Crystal  Space group  Case  Functional  Remark  Result  expt.
cubic ScTaCo$_4$  F$\bar{4}$3m  -  r2SCAN  -  bulk modulus 185 GPa  -
hexagonal LaSi$_{10}$  P6$_3$/mmc  -  r2SCAN  -  volume 17.2 Å³ per atom  -
rhombohedral HfTeHBr  R3m  -  r2SCAN+D3(BJ)-ATM+SOC  -  volume 21.0 Å³ per atom  -
monoclinic Ba$_2$GeTe$_5$  Cm  -  r2SCAN+rVV10  -  volume 37.8 Å³ per atom  -
monoclinic Ag$_6$Te$_2$Se  C2/m  -  r2SCAN  -  electrons per atom (filled shells, Ag 4d) 9.9; band centre from the Fermi level (filled shells, Ag 4d) -4.44 eV; electrons per atom (filled shells, Te 5s) 1.8; band centre from the Fermi level (filled shells, Te 5s) -11.90 eV; electrons per atom (filled shells, Te 5p) 4.8; band centre from the Fermi level (filled shells, Te 5p) -3.33 eV  -
monoclinic Ga$_3$AlN$_4$  Cm  -  PBEsol  -  volume 11.8 Å³ per atom  -
monoclinic Ca$_2$Cu$_2$ZrS$_5$  C2/m  -  r2SCAN shifted to the HSE06 gap  -  calculated onset above band gap 0.21 eV; onset of direct absorption at 10 per μm 2.56 eV; direct absorption at 589 nm 3.9 per μm; efficiency of an ideal solar cell 0.5 μm thick by direct absorption 22.4 %  -
monoclinic YIn$_3$S$_6$  P2$_1$/m  -  r2SCAN  -  highest polar longitudinal frequency 345 cm-1  -
tetragonal La$_2$AgAuIn$_6$  P4mm  (2+2) SL  vdW-DF3-opt1  -  energy of formation -0.44 eV per atom  -
cubic Mg$_3$Cd  Fm$\bar{3}$m  using the Mg$_3$Nd cell parameters  r2SCAN  -  lowest optical phonon at the zone centre (negative if imaginary) 70.71 cm⁻¹  -
orthorhombic Sr$_3$Rh$_8$B$_6$  Fmmm  -  r2SCAN  -  lattice constant a 5.578 Å; lattice constant b 9.960 Å; lattice constant c 17.10 Å  a = 5.572, b = 9.921, c = 17.118 Å (diffraction, on the paper's own axes)
monoclinic CaCuAu$_{11}$  C2/m  -  r2SCAN  -  unscreened plasma energy of free electrons 5.46 eV; least unscreened plasma energy over polarisations 4.86 eV; plasmonic quality −ε1/ε2 at 633 nm 1.1; sunlight absorbed by an opaque piece 29 %; daylight through a 10 nm film 40 %; width of hyperbolic range 0.00 eV  -
FeSi-type RuGe  -  -  r2SCAN  -  mean phonon frequency 193 cm-1; Debye temperature of the mean phonon frequency 370 K; widest phonon gap 0 cm-1; zero point energy 35.9 meV/atom; isochoric specific heat at 298 K 0.265 J/(g K)  -
tetragonal GdAgTe$_2$  P$\bar{4}$2$_1$m  -  r2SCAN+rVV10  -  sizes of spin moments (with spin-orbit coupling, Gd) 6.99 μB  -
monoclinic BaSe$_2$  C2/c  holes  r2SCAN with spin–orbit coupling  The undoped crystal's own electrons and holes change the coefficient by 10 μV/K or more up to 10¹⁹ per cm³ at 900 K, and the second set's often at heavier doping and lower temperature too. Those values, of which some even have their sign reversed, hang on the gap, and on giving electrons and holes the same relaxation time. r2SCAN usually makes a gap too narrow. HSE06 gives these bands a gap of 1.58 eV  Seebeck coefficient at 900 K (doping 1e+18 per cm³) -328 μV/K; Seebeck coefficient at 900 K (doping 1e+19 per cm³) 488 μV/K; Seebeck coefficient at 900 K (doping 1e+20 per cm³) 363 μV/K; Seebeck coefficient at 900 K (doping 1e+21 per cm³) 169 μV/K  -
orthorhombic HgZnTe$_2$  Pmc2$_1$  -  r2SCAN+rVV10  -  nearest neighbours (Zn–Te) 2.63 Å; nearest neighbours (Hg–Te) 2.81 Å  -
tetragonal NiPtAl$_2$  P4/mmm  -  r2SCAN  -  resistivity times mean free path along worst axis 8.55 ×10⁻¹⁶ Ω m²  -
monoclinic C$_{16}$H$_{14}$O$_6$Zn  P2$_1$  -  r2SCAN+rVV10  -  electrons per atom (filled shells, Zn 3d) 10; band centre from the valence band top (filled shells, Zn 3d) -4.99 eV; electrons per atom (filled shells, H 1s) 0.7; band centre from the valence band top (filled shells, H 1s) -6.03 eV; electrons per atom (filled shells, C 2p) 2.7; band centre from the valence band top (filled shells, C 2p) -5.08 eV  -
Cu2CdSiSTe2Se  Cm  +3.6% shear strain between [100] and [010]  PBEsol  -  lowest optical phonon at the zone centre (negative if imaginary) 39.19 cm⁻¹  -
monoclinic BaMn$_2$O$_4$  P2$_1$/m  -  r2SCAN  -  free path beyond which half of the heat is carried at 300 K by the Boltzmann equation in r2SCAN 8.6 nm; share of the heat-carrying phonons' scattering that is by four-phonon collisions at 300 K by the Boltzmann equation in r2SCAN 11.9 %  -
orthorhombic Be$_4$NiO$_5$  Pmn2$_1$  -  r2SCAN+U  -  shear modulus 129.1 GPa; Young's modulus 322 GPa  -
hexagonal Mg$_4$In$_3$  P6$_3$/m  -  r2SCAN  -  resistivity times mean free path along worst axis 13.0 ×10⁻¹⁶ Ω m²  -
monoclinic KBi$_5$S$_8$  Cm  -  r2SCAN+rVV10  -  volume 28.4 Å³ per atom  -
trigonal Ni$_2$In$_3$  P$\bar{3}$m1  -  r2SCAN  -  energy of formation -0.22 eV per atom  formation enthalpy = -104 kJ/mol (at 298 K)